crystal & symmetry & case & theory & average volume per atom [Å³/atom] & experiment \\
\hline
rock-salt strontium oxide & Fm$\bar{3}$m & - & PET-OMAD-S (machine-learned potential) & 16.8 & volume = 17.01 Å³/atom (diffraction) \\
LiCdI$_3$ & R3m & - & r²SCAN+rVV10 & 34.2 & - \\
LaAg$_3$B$_2$ & P6/mmm & - & r²SCAN & 16.0 & - \\
TaNb2O3 & P4/mmm & - & r²SCAN & 12.5 & - \\
YRe3B4 & P63/m & - & GGA-PBE & 11.3 & - \\
MgZn2Te3 & P3m1 & at 2 GPa & GGA-PBE & 29.7 & - \\
W$_2$MoSi$_6$ & C222 & - & SevenNet-l3i5 (machine-learned potential) & 13.6 & - \\
MgPdAg & P6$_3$/mmc & - & r²SCAN & 16.4 & - \\
SiC & Cmc21 & - & GGA-PBE & 10.7 & SiC (R3m): volume = 10.35 Å³/atom (diffraction) \\
wurtzite boron phosphide & - & - & rSCAN & 11.6 & BP (F-43m): volume = 11.77 Å³/atom (diffraction) \\
RbAuO$_2$ & Cmcm & - & r²SCAN+rVV10 & 20.6 & volume = 20.89 Å³/atom (diffraction) \\
BaHg$_2$Sb$_2$ & Pnma & - & r²SCAN & 31.8 & - \\
Ca$_2$BN$_2$I & C2/m & - & r²SCAN & 22.1 & - \\
Fr$_5$Pb$_2$F$_9$ & I4/mmm & - & r²SCAN & 26.4 & - \\
Pb$_6$Cu$_2$Sn$_2$Se$_9$ & R$\bar{3}$m & - & r²SCAN & 26.8 & - \\
YOs$_2$Si$_2$ & I4/mmm & - & r²SCAN+rVV10 & 16.6 & - \\
sodium metaborate & P2$_1$/c & - & r²SCAN & 12.8 & NaBO2 (R-3c): volume = 11.08 Å³/atom (diffraction) \\
NaPdBr3 & R-3 & - & r²SCAN+rVV10 & 26.2 & - \\
hcp Li & P63/mmc & -3% uniaxial strain along [0001] & revPBE+D3(BJ) & 17.0 & unstrained Li (P63/mmc): volume = 21.34 Å³/atom (78 K, diffraction) \\
RbKWO4 & C2/m & - & r²SCAN+rVV10 & 18.7 & - \\
LiMnF$_3$ & P$\bar{1}$ & - & r²SCAN & 11.3 & - \\
In$_3$GaSe$_4$ & P3m1 & +1% uniaxial strain along [1-100] & MACE-MPA-0+D3(BJ) (machine-learned potential) & 29.1 & - \\
BiRuTcO6 & R3 & - & r²SCAN & 12.6 & - \\
iron(III) tantalate & Cmmm & - & r²SCAN+U & 11.2 & - \\
MnP-type PdSi & Pnma & - & GGA-PBE & 15.0 & volume = 14.65 Å³/atom (diffraction) \\
K3NaBr4 & Pm-3m & - & GGA-PBEsol & 33.3 & - \\
zinc-blende SiGe & - & at 1.5 GPa & GFN1-xTB (tight binding) & 22.7 & - \\
gamma-titanium aluminide & - & at 15 GPa & vdW-DF-cx & 14.3 & - \\
NaLi$_3$S$_2$ & Pn$\bar{3}$m & - & PET-OMAD-S (machine-learned potential) & 17.5 & - \\
B2 CaCd & Pm-3m & - & r²SCAN & 27.8 & - \\
rubidium niobate & P6$_3$/mmc & - & r²SCAN & 14.9 & RbNbO3 (P-1): volume = 17.27 Å³/atom (diffraction) \\
GeSiC$_2$ & R3m & -1.2% biaxial strain in the (11-20) plane & GFN1-xTB (tight binding) & 12.0 & - \\